Calculated properties

According to r2SCAN+rVV10, MgCsAs (space group P4/nmm) has a hole eff. mass (ab plane) of 0.60 mₑ and a mh* along c of 5.6 mₑ.
According to DFT-r2SCAN, La4Ni2InB6 (space group R-3m) has a modulus of rigidity (G) of 71 GPa and a Young's modulus of elasticity of 168 GPa.
According to MACE-MPA-0 (machine-learned potential), Ag8Y3 (space group C2/m) (remark: without LO-TO splitting) has a highest optical phonon frequency at Γ of 154 cm-1.
At the DFT-r2SCAN level, In12PdLa4 (space group Im-3m) shows an absorption cross section per particle volume (C_abs/V) for a small sphere immersed in water, 400 to 700 nm of 17 μm²/μm³ and an absorption cross section per particle volume (C_abs/V) for a small sphere immersed in water, 700 to 1350 nm of 3.4 μm²/μm³.
According to DFT-r2SCAN, Y2MoO10Se2 (space group P-1) has a second-order elastic constant C45 of 3.4 GPa, a second-order elastic constant C46 of 1.9 GPa and a second-order elastic constant C56 of 2.7 GPa.
According to DFT-HSE06, nitrogen incorporated on the oxygen sublattice (NO) in bixbyite Y2O3 has a transition level (4+/2+) above Ev of 1.28 eV, a transition level (4+/2+) below Ec of 4.38 eV, a transition level (2+/0) above Ev of 1.78 eV, a transition level (2+/0) below Ec of 3.88 eV, an acceptor ionization energy (0/1-) of 2.44 eV and an acceptor level (0/1-) below Ec of 3.22 eV.
According to DFT-HSE06, a tungsten-site vacancy (VW) in W2Sr3O9 (space group C2/c) has an acceptor ionization energy (0/1-) of 1.60 eV, an acceptor level (0/1-) below Ec of 2.70 eV, a double acceptor level (1-/2-) above Ev of 2.58 eV, a double acceptor level (1-/2-) below Ec of 1.71 eV, a transition level (2-/6-) above Ev of 3.16 eV and a transition level (2-/6-) below Ec of 1.14 eV.
According to HSE06 + SOC, conduction-band electrons in skutterudite IrSb3 has a peak relaxation-time-normalized power factor at room temperature of 18 ×10¹⁰ W/(m K² s), a peak relaxation-time-normalized power factor at 600 K of 33 ×10¹⁰ W/(m K² s) and a peak relaxation-time-normalized power factor at 900 K of 49 ×10¹⁰ W/(m K² s).
At the DFT-r2SCAN level, MnN (space group F-43m) shows a DOS at EF of 0.69 per eV per atom.
At the DFT-r2SCAN level, RuCr2Nb3 (space group P4/mmm) shows an unscreened intraband plasma energy of 5.17 eV, a lowest principal unscreened plasma frequency of 4.56 eV, a lowest-energy plasmon of 10.95 eV, a percentage of solar radiation absorbed by an opaque slab of 39 %, a daylight transmission at 10 nm thickness of 11 % and a hyperbolic bandwidth of 0.00 eV.
At the r2SCAN+rVV10 level, CdBa2O3 (space group Pnma) shows a heat of formation of -2.28 eV/atom.
As measured, BiSI (Pnma) has a smallest direct gap of 1.63 eV (room-temperature photoluminescence peak) and an optical gap of 1.56 eV (light polarised E parallel to c). According to DFT-HSE06, BiSI (space group P21/m) has a computed smallest valence-to-conduction band separation at the same k-point of 2.40 eV, a computed Eg (with SOC) of 1.32 eV and a computed smallest same-k valence-to-conduction gap with SOC of 1.48 eV.
According to DFT-r2SCAN, InMgSc2C (space group P4/mmm) has a heat of formation of -0.51 eV/atom.
At the DFT-r2SCAN level, Cu2ZnGeSe2S2 (space group Fmm2) (at 300 K) shows a 50% quantile of the κL-weighted phonon frequency distribution for a 100 nm grain size of 51 cm-1 and a 90% quantile of the κL-weighted phonon frequency distribution for a 100 nm grain size of 108 cm-1.
At the r2SCAN + SOC level, CsK2Au3Bi2 (space group R-3m) shows a valence-band spin-splitting energy of 0.00 meV, a k-linear spin-splitting coefficient of the valence band of 0.00 eV Å, a spin splitting ΔCB of 0.00 meV and a conduction-band spin-splitting constant α of 0.00 eV Å.
According to DFT-r2SCAN, BaNaP3O6N3H3 (space group C2/m) has an energy separation between the two highest valence bands of 0.32 eV.
According to DFT-HSE06, a (100)-oriented surface of NbZrSb (space group Pnma) (film 3.7 angstroms in thickness) (remark: doubtful: it includes the strain energy of another functional's geometry) has a surface formation energy of 2.04 J/m².
According to DFT-HSE06, Ga8SbAs7 (space group F-43m) has a computed band-gap energy of 0.91 eV.
At the HSE06 + SOC level, conduction-band electrons in CaB6 (space group Pm-3m) shows a thermoelectric power (TEP) at room temperature with doping of 1e+18 per cubic centimetre of -425 uV/K, a thermoelectric power (TEP) at room temperature with doping of 1e+19 per cubic centimetre of -233 uV/K and a thermoelectric power (TEP) at room temperature with doping of 1e+20 per cubic centimetre of -79 uV/K.
At the DFT-r2SCAN level, BaSr2In2 (space group P4/mbm) shows a daylight transmission at 10 nm thickness of 47 %, a hyperbolic bandwidth of 0.00 eV and a mean interband ε″ (800–2500 nm) of 27.
At the r2SCAN with HSE06 band edges level, fluorine incorporated on the oxygen sublattice (FO) in Sr7HfB6O18 (space group R-3) (18f lattice site located at 0.01, 0.74, 0.8) (remark: further charges may be stable) shows a transition level (1+/1-) above Ev of 4.75 eV and a transition level (1+/1-) below Ec of 1.38 eV.
At the DFT-PBEsol level, Zr2HfN (space group C2) ([100] axis strained uniaxially by +0.5%) (remark: without LO-TO splitting) shows a highest optical phonon frequency at Γ of 519 cm-1.
According to DFT-r2SCAN, a (101)-oriented surface of Co2FeTi (space group P4/mmm) has a surface formation energy of 2.72 J/m².
According to DFT-HSE06, IrBaRa2O6 (space group C2/m) has a computed band-gap energy of 1.96 eV.
At the r2SCAN + SOC level, hexagonal HfB2 (remark: The undoped crystal's own electrons and holes change the coefficient by 10 μV/K or more up to 10²¹ per cm³ at 300 K, up to 10²¹ at 600 K and up to 10²¹ at 900 K, and the second set's often at heavier doping and lower temperature too. Those values, of which some even have their sign reversed, hang on the overlap, and on giving electrons and holes the same relaxation time. r2SCAN can close a real gap. HSE06 gives these bands no gap) shows an intrinsic Seebeck coefficient at room temperature of -11 uV/K, an intrinsic Seebeck coefficient at 600 K of -22 uV/K and an intrinsic Seebeck coefficient at 900 K of -32 uV/K.
At the r2SCAN+rVV10 level, SrSn2As2 (0001) (R-3m)/PtSi (101) (Pnma) shows an ideal work of separation of 1.39 J/m², a minimum distance across the interface d_min of 2.64 Å and a ΔΦ (SrSn2As2 relative to PtSi) of -1.41 eV.
At the AFQMC on cohesion (with the RPA's size correction) level, LiRbCl2 (space group Cmcm) shows a cohesive energy from auxiliary-field quantum Monte Carlo of 3.47 eV/atom and a correlation share of E_coh of 24.4 %.
According to r2SCAN with HSE06 band edges, chlorine incorporated on the oxygen sublattice (ClO) in scheelite-type MoCaO4 (remark: further charges may be stable) has an E_ZPL (hole capture, initial charge 0) of 3.23 eV, a Franck–Condon relaxation energy on hole trapping by the 0 charge state of 0.77 eV, a mean phonon energy ħω for hole capture at q = 0 of 81 meV, a lower-bound estimate of the Huang–Rhys parameter S for hole trapping in charge state 0 of 9.5, a ΔEb (classical, nonradiative hole capture, q = 0) of 1.95 eV and a PL peak position for radiative hole capture by the 0 charge state of 2.46 eV.
At the DFT-r2SCAN level, Ga7Fe5Y (space group Imm2) shows a bulk modulus of 112 GPa.
According to r2SCAN+rVV10, beta-HfNBr has a shortest Hf–N distance of 2.12 Å and a shortest Hf–Br distance of 2.87 Å.
According to DFT (LDA), CsMg4PAs2 (space group P4/mmm) (-2% biaxial strain in the (100) plane) has a lowest optical-branch frequency at the BZ center (negative for an imaginary mode) of 53.69 cm-1.
According to MEAM (force field), Al3Pd7 (space group C2/m) has a lowest optical-branch frequency at the BZ center (negative for an imaginary mode) of 71.43 cm-1.